First-principles data

Compound & Symmetry & Functional & Result & lab value \\
\hline
TiAlGa$_{2}$O$_{6}$ & R3, no. 146 & MACE-MPA-0 (machine-learned potential) & formation energy from the elements -2.5 eV atom⁻¹ & - \\
Sr2OsO5 & C2/c & r2SCAN meta-GGA & ρ 6.72 g/cm3; energy above the lowest-energy combination of other phases 53 meV per atom; cohesion energy 5.46 eV atom⁻¹ & - \\
ThSn$_{2}$O$_{4}$ & I4/mmm, no. 139 & vdW-DF-cx & ρ 7.76 g/cm3; energy above the lowest-energy combination of other phases 46 meV per atom & - \\
RuSe$_{2}$ & Pnnm, no. 58 & DFT (PBEsol) & cell volume per atom 18 Å³ per atom & RuSe2 (Pa-3): volume 17.42 Å³/atom (diffraction) \\
half-Heusler LuNiSb & - & DFT (PBEsol) & bulk elastic modulus 107 GPa & - \\
PdNiGe$_{2}$ & P2$_{1}$/m, no. 11 & PW91 & DOS near E$_{F}$ (about ±0.2 eV) 0.348 states/eV per atom & - \\
LiCuAl$_{2}$Si & P3m1, no. 156 & r2SCAN meta-GGA & formation energy from the elements 0.0 eV atom⁻¹ & - \\
SrCP2 & R-3m & PBE0@PBE & theoretical electronic band gap 2.2 eV & - \\